We ran r²SCAN on monoclinic SnIr2Ba2 (space group C2/c) and found that its computed band gap is 0.00 eV.

When rhombohedral CaSrAsI (space group R3m) is calculated with HSE, the computed band gap is 2.15 eV.

When tetragonal OsRhMgO6 (space group P4_2nm) is calculated with HSE, the computed band gap is 0.79 eV.

When monoclinic SnInSb (space group Cm) is calculated with HSE, the computed band gap is 0.00 eV.

We ran r2SCAN-L on InNbO4 (space group P2/c) and found that its computed band gap is 3.41 eV.

We ran HSE on triclinic C14H11N2O11Tb (space group P-1) (remark: 4f levels left out) and found that its computed band gap is 3.85 eV.

We ran HSE on trigonal RhZnNaF6 (space group P-31c) and found that its computed band gap is 4.71 eV.

When La3ZnAlSeS6 (space group P63) is calculated with HSE, the computed band gap is 2.63 eV.

When tetragonal In2CuAsSe2 (space group I-4m2) (-1.5% biaxial strain in the (001) plane) is calculated with r²SCAN, the computed band gap is 0.00 eV.

When orthorhombic CuLi3Te2 (space group Ibam) is calculated with HSE, the computed band gap is 2.65 eV.

We ran HSE on orthorhombic RhBi3O7 (space group C222_1) and found that its computed band gap is 0.00 eV.

We ran DFT-LDA on orthorhombic GeO (space group Pmn2_1) and found that its computed band gap is 0.94 eV.

When rhombohedral GaInZnO4 (space group R3m) is calculated with DD-RSH-CAM with spin-orbit coupling, the computed band gap is 4.45 eV. In the lab, GaInZnO4 (R-3m) shows a band gap of 3.5 eV (single crystal).

When tetragonal AgSr2 (space group I4/mcm) is calculated with r²SCAN, the computed band gap is 0.00 eV.

When C14H12Cl6Si2 (space group P-1) (+0.5% biaxial strain in the (001) plane) is calculated with HSE06+D3, the computed band gap is 5.22 eV.

When tetragonal FeMnSe2 (space group P-4m2) (on the lattice of MnFeS2) is calculated with HSE, the computed band gap is 0.00 eV.

When MgCd2P2 (space group P-3m1) is calculated with DD-r2SCANH with spin-orbit coupling, the computed band gap is 1.08 eV.

We ran HSE on rhombohedral ordered In0.25Ga0.75N (space group R3m) and found that its computed band gap is 1.72 eV. Experimentally, In0.25Ga0.75N (alloy, P63mc) has a band gap of 2.55 eV (film, 105 nm, 295 K, optical transmission).

We ran HSE on trigonal Cu2HfSc2 (space group P-3m1) (on the lattice of Sc2HfIr2) and found that its computed band gap is 0.00 eV.

When orthorhombic ordered Ba2Sb0.25P0.75 (space group Amm2) is calculated with HSE, the computed band gap is 0.00 eV.

We ran HSE on monoclinic ZnAg2AsSe2S2 (space group C2) and found that its computed band gap is 0.00 eV.

When tetragonal AgZnZr (space group I4mm) is calculated with AM05, the computed band gap is 0.00 eV.

When monoclinic TiZrHfS6 (space group Cm) (+2.4% uniaxial strain along [010], other dimensions held) is calculated with r2SCAN+rVV10, the computed band gap is 0.74 eV.

We ran r²SCAN on monoclinic AgPtS2O8 (space group C2/m) and found that its computed band gap is 1.17 eV.

When monoclinic SnAu2SrBa (space group C2) is calculated with HSE, the computed band gap is 0.00 eV.

When Pb3Bi4 (space group P-43m) (at 2 GPa) is calculated with HSE, the computed band gap is 0.00 eV.

When monoclinic TaCaNa5P4 (space group Cc) is calculated with HSE, the computed band gap is 2.09 eV.

When ScI3 (space group R-3) is calculated with vdW-DF2, the computed band gap is 2.04 eV.

We ran r²SCAN on rhombohedral ZnThAsN (space group R-3m) and found that its computed band gap is 0.51 eV.

When monoclinic CuPtW2Mo3Ti (space group Pm) is calculated with HSE, the computed band gap is 0.00 eV.

When HgAs2 (space group P63/mmc) is calculated with optB86b-vdW, the computed band gap is 0.00 eV.

We ran HSE on cubic MoF3 (space group Pm-3m) and found that its computed band gap is 4.06 eV.